According to r2SCAN0+SOC, LaIn2AuO6 in P-1 has a volume of 13.5 Å³/atom.

At the r2SCAN level, Pt2Si in I4/mmm (-2% uniaxial strain along [110]) shows a volume of 15.3 Å³/atom. Measurements on unstrained Pt2Si (I4/mmm) find a volume of 15.49 Å³/atom (diffraction).

At the EAM (force field) level, Ta4CoNi in Cmme shows a volume of 15.6 Å³/atom.

At the PBEsol level, TiHf2NbO8 in Cm (+1.2% uniaxial deformation along [001]) shows a volume of 13.0 Å³/atom.

At the rev-vdW-DF2 level, Sr2Rh3Sn in R-3m shows a volume of 20.5 Å³/atom.

According to r2SCAN, ScTiZn in P4/nmm has a volume of 18.3 Å³/atom.

According to r2SCAN, UPu2N4 in Pbam has a volume of 14.8 Å³/atom.

At the HSEsol level, GdFeO3 in Pnma shows a volume of 11.2 Å³/atom. As measured, it has a volume of 11.50 Å³/atom (diffraction).

At the r2SCAN+U level, FrFeCr2O8 in P-3 shows a volume of 17.2 Å³/atom.

According to r2SCAN+U, CaMnF4 in P4/nbm has a volume of 12.8 Å³/atom.

According to r2SCAN+rVV10, LaPI in C2/m has a volume of 35.2 Å³/atom.

At the r2SCAN+rVV10 level, C14H17Cl3CuN2O2 in P-1 shows a volume of 10.6 Å³/atom.

At the r2SCAN+rVV10 level, GeSbBr8 in P-1 shows a volume of 34.3 Å³/atom.

At the PBEsol level, AlInAsSb in R3m shows a volume of 28.7 Å³/atom.

According to rigid-ion Morse (force field), Mg3ZnO4 in Pmm2 (P = 4 GPa) has a volume of 10.9 Å³/atom.

According to r2SCAN, ScZrPt4Ga2 in P-6m2 has a volume of 17.1 Å³/atom.

At the r2SCAN+rVV10 level, ZnInAlTe3Se in P1 shows a volume of 30.2 Å³/atom.

At the GFN1-xTB (tight binding) level, WNbSe2S2 in P3m1 (periodic 4/4 multilayer) shows a volume of 17.4 Å³/atom.

At the SevenNet-l3i5 (machine-learned potential) level, TiVC2 in P6_3/mmc shows a volume of 9.6 Å³/atom.

According to r2SCAN+rVV10, Sc2SeBr2 in R-3m has a volume of 24.1 Å³/atom.

At the r2SCAN level, InS in I4/mmm (P = 1 GPa) shows a volume of 22.0 Å³/atom. As measured, InS (Pnnm) at ambient pressure has a volume of 23.29 Å³/atom (diffraction).

According to r2SCAN, GaAlO3 in R-3 has a volume of 9.1 Å³/atom.

At the r2SCAN level, Ta14Al in P4_2/mnm shows a volume of 18.2 Å³/atom.

According to r2SCAN, Cd2Hg2ZnSe5 in R3m (under biaxial strain of +1.2% in the (10-10) plane) has a volume of 28.2 Å³/atom.

According to r2SCAN+rVV10, Ca2RhN2 in I4/mmm has a volume of 15.7 Å³/atom.

At the r2SCAN+D3(BJ) level, VNi2Te6 in C2/m shows a volume of 25.0 Å³/atom.

According to r2SCAN, V2Mn4Zn3C3 in C2/c has a volume of 11.6 Å³/atom.

At the r2SCAN level, NaCdZnAlS4 in I-4 shows a volume of 22.4 Å³/atom.

According to r2SCAN, Zr3Ta3SiAs2 in P-62m has a volume of 18.0 Å³/atom.

At the r2SCAN level, VPt in P4/mmm shows a volume of 14.2 Å³/atom. As measured, VPt (P4/mmm) has a volume of 14.08 Å³/atom (diffraction).

At the optB86b-vdW level, Ba2IrB in Cmcm shows a volume of 36.1 Å³/atom.

At the r2SCAN level, BaAl2 in Imma shows a volume of 27.2 Å³/atom.